Computed values

wurtzite BP, -3.6% biaxial strain in the (11-20) plane, other dimensions held by HSE06 hybrid DFT -> theoretical band gap 1.00 eV; vs lab value: unstrained BP (sphalerite): band gap = 2.1 eV (298 K, approximate)
orthorhombic Sr2CaSnS4 [Pmn2_1, orthorhombic] by HSE06 hybrid DFT -> theoretical band gap 1.37 eV
monoclinic Lu(OH)Cl2 [P2_1/m, monoclinic] by HSE06 hybrid DFT -> theoretical band gap 6.22 eV
tetragonal Na3(O2)2 [P-4m2, tetragonal] by r2SCAN meta-GGA -> theoretical band gap 0.00 eV
tetragonal BaCaLu2F10 [I4/mmm, tetragonal] by HSE06 hybrid DFT -> theoretical band gap 9.05 eV
rhombohedral BiMnO3 [R3c, rhombohedral] by r2SCAN meta-GGA -> theoretical band gap 0.00 eV; vs lab value: BiMnO3 (monoclinic distorted perovskite, C2/c): band gap = 0.9 eV (powder, soft X-ray emission and absorption)
Mg2Si [Fm-3m] by HSE06@PBE -> theoretical band gap 0.60 eV; vs lab value: band gap = 0.77 eV (cubic)
monoclinic Cu2ZnSnSe2S2 [C2, monoclinic], 1 + 1 superlattice by PBE+D3 -> theoretical band gap 0.00 eV
monoclinic Ta2TiC3 (1 0 0) surface [C2/m, monoclinic], 19.8 Å film by optB88-vdW -> theoretical band gap 0.00 eV
cubic Bi2Th3Te5 [I-43m, cubic] by HSE06 hybrid DFT -> theoretical band gap 0.00 eV
tetragonal NaMnFeAs2 [P4_2/mmc, tetragonal] by r2SCAN meta-GGA -> theoretical band gap 0.00 eV
cubic SrSi2S5 [Fd-3m, cubic], start: r²SCAN by GW (G0W0@r²SCAN) -> theoretical band gap 4.53 eV
tetragonal Cu2HgI4 [I-4, tetragonal] by HSE06 hybrid DFT -> theoretical band gap 1.83 eV; vs lab value: Cu2HgI4 (I-42m): band gap = 1.96 eV (film, optical measurement)
orthorhombic NaCuHfSe3 [Cmcm, orthorhombic] by DD-r²SCANH with spin-orbit coupling -> theoretical band gap 1.18 eV; vs lab value: NaCuHfSe3 (P21/m): band gap = 1.3 eV (powder, diffuse reflectance)
trigonal Ti3Mo3C2N4 [P-3m1, trigonal], +1.2% shear strain between [11-20] and [1-100] by DFT (PBEsol) -> theoretical band gap 0.00 eV
trigonal Hf3Rh3BiSb2 [P3m1, trigonal] by HSE06 hybrid DFT -> theoretical band gap 1.38 eV
tetragonal CuKrI [P4/nmm, tetragonal] by DD-r²SCANH with spin-orbit coupling -> theoretical band gap 4.59 eV
monoclinic Zn2SeCl2 [C2, monoclinic] by r²SCAN+rVV10 -> theoretical band gap 3.07 eV
CuAlCl4 [P-42c] by HSE06 hybrid DFT -> theoretical band gap 4.56 eV; vs lab value: optical gap = 4.39 eV (powder, diffuse reflectance)
3C-SiC by GW (G0W0@LDA) -> theoretical band gap 2.26 eV; vs lab value: band gap = 2.36 eV (3C, 298 K)
rhombohedral KNbO3, at 2 GPa by HSE06@PBE -> theoretical band gap 3.92 eV
rhombohedral Mg3HgTe4 [R3m, rhombohedral], on the lattice of Cd3HgTe4 by r²SCAN+rVV10 -> theoretical band gap 1.02 eV
cubic perovskite RbZnF3 by HSEsol -> theoretical band gap 6.11 eV
ZnSe, on the lattice of ZnS by mBJ -> theoretical band gap 3.40 eV; vs lab value: unstrained ZnSe (phase not stated): band gap = 2.7 eV (300 K, direct; zincblende and wurtzite not distinguished)